Reported measurements

Nd2Ni7P4 (Pmn21, 26 atoms per cell, diffraction) was studied experimentally, and its cell volume equals 362 Å³.
Na2Te (fluorite, Fm-3m, 12 atoms per cell, X-ray diffraction) was studied experimentally, and its cell volume equals 391 Å³.
As measured, BW (I41/amd, Z = 8, diffraction) is found to have a cell volume of 164 Å³.
UOSe (PbFCl type, P4/nmm, 6 atoms per cell) was studied experimentally, and its cell volume equals 106 Å³.
BrF3 (Cmc21, 16 atoms per cell, diffraction) was studied experimentally, and its cell volume equals 257 Å³.
As measured, Sr2NdBiO6 (P21/c, 20 atoms per cell, diffraction) is found to have a cell volume of 308 Å³.
Co2Ge3Te3 (trigonal, R-3, hexagonal axes, Z = 12) was studied experimentally, and its cell volume equals 1990 Å³.
Sn2SbS2I3 (alloy, Cmcm, Z = 4, single-crystal X-ray diffraction) was studied experimentally, and its cell volume equals 983 Å³.
LaSe (NaCl type (B1), Fm-3m, Z = 4, powder, synchrotron x-ray diffraction) was studied experimentally, and its cell volume equals 223 Å³.
Cd(OH)Cl (E0_3 type, P63mc, Z = 2) was studied experimentally, and its cell volume equals 120 Å³.
As measured, CaPb3 (AuCu3 type, Pm-3m, Z = 1) is found to have a cell volume of 117 Å³.
MnB3H7C4BrO4 (Pnma, Z = 4, diffraction) was studied experimentally, and its cell volume equals 1070 Å³.
As measured, DyMnO3 (orthorhombic perovskite, Pnma, 20 atoms per cell, 2.4 K, Pbnm setting, single crystal neutron diffraction) is found to have a cell volume of 226 Å³.
As measured, GdB3O6 (C2/c, Z = 4, diffraction) is found to have a cell volume of 392 Å³.
As measured, GaV4Se8 (cubic lacunar spinel, F-43m, Z = 4, powder, 300 K, x-ray diffraction) is found to have a cell volume of 1040 Å³.
As measured, TiInAu2 (Fm-3m, Z = 4, diffraction) is found to have a cell volume of 278 Å³.